According to r2SCAN meta-GGA, rhombohedral O6 Pt1 Sr2 Zn1 (R-3) has a Curie temperature of 157 K, a mean field temperature of 217 K, a Curie Weiss temperature of 217 K and a magnon bandwidth of 92 meV.
At the r2SCAN+rVV10 level, rhombohedral Ca1 Mg1 Te2 (R-3m) shows a rms displacement along one axis at 0 K (Ca) of 0.055 Å, a rms displacement along one axis at 0 K (Mg) of 0.068 Å and a rms displacement along one axis at 0 K (Te) of 0.040 Å.
At the r2SCAN meta-GGA level, trigonal B2 Bi1 H1 O5 (P31) shows a strongest infrared line of 1016 cm-1, a strongest infrared line's intensity of 1176 km/mol, a total infrared intensity of 9202 km/mol and a highest polar longitudinal frequency of 3577 cm-1.
At the r2SCAN+rVV10 level, NbTe2 (P-6m2) shows a volume of 28 Å³ per atom. Experiment gives NbTe2 (C2/m) a volume of 26.20 Å³/atom (diffraction).
According to r2SCAN+rVV10, rhombohedral B2 Cs2 Hf1 O6 (R-3m) has a mean Bader basin volume (Cs) of 30.4 Å³, a mean Bader basin volume (Hf) of 10.0 Å³, a mean Bader basin volume (B) of 1.7 Å³ and a mean Bader basin volume (O) of 15.5 Å³.
According to r2SCAN meta-GGA, cubic N1 O1 Sn2 Y6 (Fm-3m) has an electrons per atom (filled shells, Y 4d) of 2.0, a band centre from the Fermi level (filled shells, Y 4d) of -2.57 eV, an electrons per atom (filled shells, Sn 5s) of 1.3, a band centre from the Fermi level (filled shells, Sn 5s) of -8.23 eV, an electrons per atom (filled shells, Sn 5p) of 3.1 and a band centre from the Fermi level (filled shells, Sn 5p) of -2.93 eV.
At the HSE06+SOC level, conduction electrons in rhombohedral ordered ZnTe0.5Se0.5 (R3m) shows a Seebeck coefficient at 300 K (doping 1e+18 per cm³) of -246 μV/K, a Seebeck coefficient at 300 K (doping 1e+19 per cm³) of -89 μV/K and a Seebeck coefficient at 300 K (doping 1e+20 per cm³) of -25 μV/K.
According to r2SCAN meta-GGA, Bi3Te2Se (P-3m1) has a bulk modulus of 23 GPa.